Computed values

compound & symmetry & system & theory & result & experiment \\
\hline
orthorhombic RuBr$_{3}$ & #59 & - & r2SCAN+rVV10 & volume 26 Å³/atom & volume 26.69 Å³/atom (298 K, diffraction) \\
rhombohedral TiNBr & #166 & - & hybrid DFT (HSE06) & calculated least direct gap 2.34 eV & - \\
zincblende GaAs & - & -4.5% (001) biaxial strain, out-of-plane dimension fixed & PBE+D4 & energy relative to the unstrained cell 51.26 meV/atom; mean in-plane stress, positive in tension -8.874 GPa & - \\
β-NaFeO2-type MgSiN$_{2}$ & - & uniaxial strain ∥ [100]: +2%, transverse dimensions constant & DFT (PBE) & hole mass (harmonic mean over directions) 1.422 m_e; energy relative to the unstrained cell 3.957 meV/atom; uniaxial stress, positive in tension 5.981 GPa & - \\
rocksalt LaP & - & - & PET-OMAD-S (machine-learned potential) & shear modulus (Hill average) 19.05 GPa; Young's modulus (Hill average) 52.06 GPa; elastic constant C11 147.8 GPa; elastic constant C12 23.51 GPa; elastic constant C44 6.11 GPa; highest zone-centre vibration of the computed cell 167.1 cm⁻¹ & - \\
impurity atom of mercury in the Al$_{8}$Ga$_{28}$N$_{36}$ lattice & - & - & HSE06 momentum matrix elements and transition energies & radiative electron capture coefficient 0.628 10⁻¹³ cm³/s & - \\
tetragonal K$_{2}$PtBr$_{4}$ & #123 & under biaxial strain of +2% in the (001) plane & DFT (PBEsol) & volume 34 Å³/atom & - \\
ScGaAl2N4 & P4mm & - & DFT (PBEsol) & elastic constant C13 152.3 GPa; elastic constant C33 393.4 GPa; elastic constant C44 215.0 GPa; Poisson's ratio (Hill average) 0.199; longitudinal speed of sound in a polycrystal 9.643 km/s; transverse speed of sound in a polycrystal 5.910 km/s & - \\
NbGa3 & I4/mmm & on the lattice of NbAl3 & PBE+rVV10L & density of states within about 0.2 eV of the Fermi level 0.163 states/eV per atom; mean Fermi velocity 3.351 10⁵ m/s & - \\
orthorhombic ThPd & #63 & - & DFT (r2SCAN) & net magnetic moment 0.0 μB/atom & - \\
In2GeSiO6 & P-31c & - & DFT (r2SCAN) & mean electron effective mass 0.31 m_e & - \\
Re11Pd2Al7 & P4/mmm & - & DFT (PBE) & energy above competing phases 37 meV/atom & - \\
orthorhombic LiCaCd & #44 & pH: 7 & a Pourbaix diagram (r2SCAN, with tabulated energies of ions and oxides) & driving force to decompose in water at pH 7 and 0 V 2.62 eV per atom; share of its atoms other than O and H that dissolve or leave as gas at pH 7 and 0 V 100 %; volume of the solids with oxygen that it turns into at pH 7 and 0 V, over its own 0.0 & - \\
orthorhombic RbNaFe$_{2}$O$_{4}$ & #20 & - & DFT (PBE) & largest atomic moment 3.19 μB; magnetisation 0.00 T; lead of parallel spins over the best other order -650 meV per magnetic atom & - \\
γ-MgAgSb & - & - & DFT (PBEsol) & density of states within about 0.2 eV of the Fermi level 0.163 states/eV per atom; mean Fermi velocity 7.229 10⁵ m/s; shear modulus (Hill average) 22.57 GPa; Young's modulus (Hill average) 60.91 GPa; elastic constant C11 82.95 GPa; elastic constant C12 59.63 GPa & MgAgSb (I-4c2): Young's modulus 55 GPa (polycrystal, nanostructure, indentation) \\
tetragonal NiAs$_{2}$O$_{4}$ & #135 & - & WC & largest spin moment on one atom 1.556 μB & - \\
tetragonal Li$_{2}$HgBr$_{2}$ & #139 & - & r2SCAN+rVV10 & calculated least direct gap 3.92 eV & - \\
tetragonal Ti$_{2}$CuAg & #123 & - & DFT (PBEsol) & lowest optical phonon at the zone centre (negative if imaginary) 104.3 cm⁻¹; resistivity from phonons at 300 K (in the basal plane) 22.28 μΩ cm; resistivity from phonons at 300 K (along c) 40.74 μΩ cm; electrons' mean free path at 300 K 2.753 nm & - \\
monoclinic EuAlF$_{5}$ & #15 & - & DFT (PBE) & density 4.26 g/cm³; energy above competing phases 7 meV/atom; cohesive energy 5.22 eV/atom & - \\
tetragonal NaLiSnTe$_{2}$ & #129 & - & HSEsol & calculated band gap 1.0 eV & - \\
monoclinic Tl$_{2}$Au$_{2}$SnS$_{4}$ & #13 & - & r2SCAN+rVV10 & net magnetic moment 0.0 μB/atom & - \\
NaBiHgF6 & P3 & - & DFT (r2SCAN) & density 7.74 g/cm³; energy above competing phases -17 meV/atom; cohesive energy 3.40 eV/atom & - \\
trigonal ZrSSe & #156 & 2D form, 1 monolayer & r2SCAN+D3(BJ) & cleavage energy 0.3 J/m2 & - \\
TlCuHfSe3 & Cmcm & - & r2SCAN+rVV10 & density 8.15 g/cm³; energy above competing phases -16 meV/atom; cohesive energy 4.54 eV/atom & - \\